zinc-blende ScN | DFT (PBEsol) | mean electronic dielectric constant ε∞: 6.736 | isotropically averaged refractive index n(λ → ∞): 2.595 | linear birefringence (e-ray index minus o-ray index): 0.000 [measured: ScN (Fm-3m): electronic permittivity = 8.3 (film, spectroscopic ellipsometry), refractive index = 2.46]
ScIn2AlN4 (space group Cmmm, no. 65) | DFT (PBEsol) (remark: doubtful) | mean electronic dielectric constant ε∞: 8.617 | isotropically averaged refractive index n(λ → ∞): 2.936
monoclinic Cu2SiS3 (space group Cc, no. 9), +2.4% strain applied along the [001] axis | DFT (PBEsol) (remark: doubtful) | mean electronic dielectric constant ε∞: 9.642 | isotropically averaged refractive index n(λ → ∞): 3.105
Sr4SSe3 (space group Pmmm, no. 47) | DFT (PBEsol) | mean electronic dielectric constant ε∞: 5.261 | isotropically averaged refractive index n(λ → ∞): 2.294
Cs2KAc3Te6 (space group C2/m) | r2SCAN+D3(BJ)-ATM | mean electronic dielectric constant ε∞: 5.033 | isotropically averaged refractive index n(λ → ∞): 2.244
Zn2Sb2O7 (space group C2/c, no. 15) | r2SCAN+D3(BJ) | mean electronic dielectric constant ε∞: 3.607 | isotropically averaged refractive index n(λ → ∞): 1.899